PuRb6O6 (space group R-3, No. 148) | HSE06 hybrid DFT | theoretical direct band gap 2.72 eV
ilmenite-type SnZnO3 (space group R-3, No. 148) | GW (G0W0@r²SCAN) | theoretical direct band gap 3.85 eV | QP renormalization factor Z_VBM 0.77 | quasiparticle renormalization factor Z at the CBM 0.84 | theoretical energy gap including spin-orbit interaction 3.74 eV | theoretical minimum vertical band gap in the presence of SOC 3.84 eV [measured: band gap = 3.7 eV (powder, optical absorption)]
Cs2Se2S (space group Cmc21) | HSE06 hybrid DFT | theoretical direct band gap 2.10 eV | theoretical energy gap including spin-orbit interaction 1.93 eV
VTiY2O6 (space group P21/c, No. 14) | HSE06 hybrid DFT | theoretical direct band gap 1.73 eV
CrMg5Se6 (space group C2/m, No. 12) | HSE06 hybrid DFT | theoretical direct band gap 1.75 eV
Pa2FeNiO8 (space group I-4, No. 82) | HSE06 hybrid DFT | theoretical direct band gap 2.55 eV | theoretical energy gap including spin-orbit interaction 2.42 eV
Sr6AuC2N7 (space group P21212, No. 18) | r2SCAN meta-GGA | theoretical direct band gap 1.29 eV | theoretical energy gap including spin-orbit interaction 1.20 eV
RuCa6N5 (space group Cmcm, No. 63) | HSE06 hybrid DFT | theoretical direct band gap 1.50 eV
CdGeO3 ilmenite (space group R-3) | HSE06 hybrid DFT | theoretical direct band gap 3.34 eV | theoretical energy gap including spin-orbit interaction 3.19 eV
MgF2 (space group P63/mmc, No. 194), spin-unpolarized | r2SCAN meta-GGA | theoretical direct band gap 6.39 eV [measured: MgF2 (P42/mnm): band gap = 12.4 eV (reflectance)]
In2CdS4 (space group Fd-3m, No. 227) | B3LYP | theoretical direct band gap 2.25 eV [measured: smallest direct gap = 2.5 eV (300 K, reflectivity)]
SmNaTe2 (space group R-3m, No. 166) | r²SCAN+rVV10 (remark: 4f levels left out) | theoretical direct band gap 2.40 eV | theoretical energy gap including spin-orbit interaction 1.08 eV | theoretical minimum vertical band gap in the presence of SOC 2.08 eV
HgPbF4 (space group I4/mcm, No. 140) | HSE06 hybrid DFT | theoretical direct band gap 3.39 eV | theoretical energy gap including spin-orbit interaction 3.31 eV | theoretical minimum vertical band gap in the presence of SOC 3.31 eV
OsSrKO4 (space group I4mm, No. 107) | HSE06 hybrid DFT | theoretical direct band gap 2.28 eV
ScPSe4 (space group P21, No. 4) | HSE06 hybrid DFT | theoretical direct band gap 2.14 eV | D_calc 3.77 g cm⁻³ | E_compound − E_competing phases 7 meV atom⁻¹
alpha-ThSiO4 | HSE06 hybrid DFT | theoretical direct band gap 7.00 eV | theoretical energy gap including spin-orbit interaction 6.92 eV
MnTlSbCl6 (space group P312, No. 149) | HSE06 hybrid DFT | theoretical direct band gap 3.92 eV | theoretical energy gap including spin-orbit interaction 3.56 eV
FrFeC2O6 (space group R-3, No. 148) | r²SCAN+U | theoretical direct band gap 2.48 eV | theoretical energy gap including spin-orbit interaction 2.39 eV
Cr3NiP6Te2O24 (space group P1, No. 1) | HSE06 hybrid DFT | theoretical direct band gap 2.65 eV | theoretical energy gap including spin-orbit interaction 2.09 eV
Cu2LaRa2TlO7 (space group Pmm2, No. 25) | r2SCAN meta-GGA | theoretical direct band gap 0.56 eV | theoretical energy gap including spin-orbit interaction 0.33 eV
AsTeSe2 (space group P1, No. 1) | r²SCAN+rVV10 | theoretical direct band gap 1.25 eV | theoretical energy gap including spin-orbit interaction 0.95 eV
MgS2O7 (space group P-1, No. 2) | GW (G0W0@r²SCAN) | theoretical direct band gap 10.11 eV | QP renormalization factor Z_VBM 0.82 | quasiparticle renormalization factor Z at the CBM 0.87
Cu2Nd2Ba4O9 (space group P-4n2, No. 118) | HSE06 hybrid DFT (remark: 4f levels left out) | theoretical direct band gap 3.61 eV
CaK2H4 (space group I4/mmm, No. 139) | HSE06 hybrid DFT | theoretical direct band gap 4.63 eV | theoretical energy gap including spin-orbit interaction 4.56 eV
MgSe2O6F2 (space group P-3, No. 147) | HSE06 hybrid DFT | theoretical direct band gap 6.05 eV | theoretical energy gap including spin-orbit interaction 5.91 eV
Al2Ga4O9 (space group C2/m, No. 12) | HSE06 hybrid DFT | theoretical direct band gap 4.83 eV | theoretical energy gap including spin-orbit interaction 4.79 eV | D_calc 5.24 g cm⁻³ | E_compound − E_competing phases 2 meV atom⁻¹
LaAg5S4 (space group C2/m) | r2SCAN meta-GGA | theoretical direct band gap 0.58 eV
ThBa2S4 (space group Pbam, No. 55) | HSE06 hybrid DFT | theoretical direct band gap 3.38 eV | theoretical energy gap including spin-orbit interaction 3.31 eV | theoretical minimum vertical band gap in the presence of SOC 3.34 eV
GeOF2 (space group Pnna) | HSE06 hybrid DFT | theoretical direct band gap 6.19 eV | theoretical energy gap including spin-orbit interaction 6.19 eV
Cu3Lu2CsSe5 (space group Cmcm, No. 63) | HSE06 hybrid DFT | theoretical direct band gap 2.29 eV | theoretical energy gap including spin-orbit interaction 2.11 eV
CoK2I4 (space group P21/m, No. 11) | HSE06 hybrid DFT | theoretical direct band gap 3.43 eV | theoretical energy gap including spin-orbit interaction 3.19 eV
ZrRb2S4 (space group Pbca, No. 61) | HSE06 hybrid DFT | theoretical direct band gap 2.85 eV | theoretical energy gap including spin-orbit interaction 2.85 eV